Calculated properties

r²SCAN gives CrPd2Pt in I-4m2, #119 a principal EFG component Vzz at the Cr site of -1.05 ×10²¹ V/m², a magnitude of the Cr quadrupole coupling constant of 3.80 MHz and a frequency of the uppermost Cr NQR line of 1.92 MHz.
PET-OMat-S (machine-learned potential) predicts that the point defect Au_Ni (site 1 of 2) in Zr2Ni2P3 in P-1, #2 (1 in 8) has a substitution energy of 1.72 eV.
r²SCAN predicts that TaZn3 in Fm-3m (no spin) has a mean atomic volume of 14.9 Å^3/atom.
r2SCAN+SOC gives Sr2ZnBr6 in P21/c, #14 a valence-band spin splitting Δv of 0.00 meV, a spin-splitting parameter α of the valence band of 0.00 eV Å, a conduction band spin-splitting energy of 0.00 meV and a conduction-band spin-splitting constant α of 0.00 eV Å.
r²SCAN gives InZrF5 in C2/c a principal EFG component Vzz at the In site of -4.91 ×10²¹ V/m², an EFG asymmetry (In) of 0.73, a magnitude of the In quadrupole coupling constant of 91.6 MHz, a frequency of the uppermost In NQR line of 14.6 MHz, a principal EFG component Vzz at the Zr site of 14.7 ×10²¹ V/m² and an EFG asymmetry (Zr) of 0.29.
r2SCAN+DMFT at 600 K with a fixed double counting, paramagnetic predicts that InV4Te8 in F-43m, #216 has a DMFT bandgap Eg in the PM phase of 0.0 eV, a DMFT instantaneous local magnetic moment of 2.375 μ_B and a long-time local moment from DMFT of 1.68 μ_B.
GGA-PBEsol gives ordered ZnSe0.2Te0.8 in I-4, #82 (on the lattice of Zn5STe4) a strong optical absorption onset E_onset at 10 μm⁻¹ of 2.519 eV, a reflectance (589 nm) of 30.93 %, a real part of the complex refractive index at 589 nm of 3.492, an extinction coefficient κ (λ = 589 nm) of 0.205, a real part of the complex refractive index at 193 nm of 1.384 and an extinction coefficient κ (λ = 193 nm) of 2.570.
r²SCAN gives HgRh2S4 in Fd-3m, #227 an energy separation between the two highest valence bands of 0.00 eV.
HSE gives Tl2NbBr4Cl2 in C2/m, #12 a theoretical E_gap of 1.58 eV.
r²SCAN gives Ca3PCl3 in Pm, #6 (on the lattice of Cd3PCl3) a lowest q = 0 optical phonon frequency ν_opt (minus sign if imaginary) of 31.25 1/cm, a mean high-frequency relative permittivity of 3.425 and a long-wavelength index of refraction (isotropic average) of 1.851.
HSE gives Cu3(PO4)2 in R3, #146 a maximum absolute site-projected moment within Cu spheres of 0.77 μ_B. As measured, Cu3(PO4)2 (P-1) has an ordered moment of 0.68 μB (for Cu).
r²SCAN gives PrAu2Al2 in P4/nmm, #129 a density of states at the Fermi level of 0.47 per eV per atom.
r²SCAN gives BaAuGe in P-6m2, #187 a plasma frequency ωp of 4.07 eV, a square root of the mean-square Fermi velocity of 4.82 ×10⁵ m/s, a λ × ρ0 of 17.2 ×10⁻¹⁶ Ω m², a lowest plasma frequency ωp of 1.71 eV, a maximum plasma frequency of 4.84 eV and a ρ × λ (best axis) of 12.9 ×10⁻¹⁶ Ω m².
r2SCAN+rVV10 gives AgSe2 in C2/m a real relative permittivity (n² − k²) at 633 nm of 0.52 and an imaginary part of the dielectric constant at a wavelength of 633 nm of 11.
GAM gives Sb3Se2 in R-3m, #166 (-3.6% biaxial strain in the (0001) plane, other dimensions held) a lowest q = 0 optical phonon frequency ν_opt (minus sign if imaginary) of 18.82 1/cm.
r²SCAN gives Fe2Ru3Ir7 in Fmmm, #69 a mean atomic volume of 13.8 Å^3/atom.
r2SCAN+rVV10 predicts that NpSe3 in P21/m, #11 has a B/G of 1.94, a longitudinal speed of sound of 2.72 km/s, a shear sound velocity of 1.50 km/s, a Debye sound velocity vD of 1.67 km/s, a ΘD of 166 K and a κph,min of 0.35 W/m·K.
r²SCAN predicts that Ca3Pt8Ga in R3m, #160 has an average atomic basin volume of calcium from Bader analysis of 12.6 Å3, an average atomic basin volume of platinum from Bader analysis of 20.8 Å3 and an average atomic basin volume of gallium from Bader analysis of 16.9 Å3.
r2SCAN+rVV10 gives Na2NdPmTe4 in P2/m, #10 (remark: 4f levels left out) a theoretical E_gap of 1.37 eV.
r2SCAN+rVV10 predicts that Ba5Sb3 in P63/mcm, #193 has a B/G of 1.96, a longitudinal speed of sound of 3.06 km/s, a shear sound velocity of 1.69 km/s, a Debye sound velocity vD of 1.88 km/s, a ΘD of 160 K and a κph,min of 0.29 W/m·K.
r2SCAN+rVV10 with HSE06 band edges gives the point defect N_O in C16H16O5S in P-1, #2 (site 2i at 0.38 0.75 0.55) an unpaired electron count at charge 0 of 1 and an unpaired electron count at charge -1 of 0.00.
r²SCAN gives a (112)-oriented surface of NdRh2B2C in I4/mmm, #139 (terminated by B over NdRh2C) a work function Φ of 4.09 eV.
r2SCAN+rVV10 predicts that Cs8Au8CrI15Br8 in P1, #1 (remark: the magnetic order is undecided) has a net magnetization of 0.11 μB per atom.
WC predicts that Zr6GaSb in Pm-3, #200 (on the lattice of Ta6GaSb) has an electronic density of states near the Fermi level (within about 0.2 eV) of 1.253 states/eV per atom.
r2SCAN shifted to the HSE06 gap+SOC predicts that K4Pa3TaN8 in R-3m has a refractive index perpendicular to the c axis at 589 nm of 2.77 and a n (E ∥ c, λ = 589 nm) of 2.21.
rVV10 gives W3VS6Se2 in P3m1 (at 4 GPa) a mean atomic volume of 17.9 Å^3/atom.
r2SCAN with HSE06 band edges predicts that the point defect Li_Sr in ordered Sr2.5Ca0.5AlO4F in Fmm2, #42 (site 8d at 0.17 0 0.34, in the growth that favours it most) (remark: further charges may be stable) has a defect formation energy with EF halfway between the VBM and CBM of -0.43 eV.
r2SCAN+rVV10 predicts that CaLaAuSe3 in Cmcm has an effective electron mass in the b direction of 0.30 m0, an effective electron mass in the a direction of 0.31 m0 and an effective electron mass in the c direction of 0.38 m0.
DD-r2SCANH gives the point defect Co_Hf in cotunnite HfO2 in Pnma, #62 (25% Co) (remark: doubtful: the cells may be in different spin or electronic states, so their differences needn't come from the stated change) a theoretical largest Eg near the Fermi energy of 1.385 eV and a theoretical gap between the highest occupied and lowest unoccupied levels of 1.353 eV. As measured, undoped HfO2 (phase not stated) has a band gap of 5.68 eV.
r²SCAN predicts that CaNi4AsP2 in P4/mmm, #123 has a 450 nm reflectance of 39 %, a 550 nm reflectance of 39 %, a 633 nm reflectance of 41 % and a 650 nm reflectance of 43 %.
HSE06+SOC predicts that InAs/Al0.5625Ga0.4375As0.5Sb0.5 (substrate: InP(001)) has a barrier height for electrons going from InAs to Al0.5625Ga0.4375As0.5Sb0.5 of 1.22 eV, a barrier height for holes going from InAs to Al0.5625Ga0.4375As0.5Sb0.5 of -0.00672 eV, a theoretical band gap of InAs of 0.319 eV and a theoretical band gap of Al0.5625Ga0.4375As0.5Sb0.5 of 1.53 eV.
GGA-PBEsol predicts that Ti3W5 in C2 has a mean atomic volume of 15.6 Å^3/atom.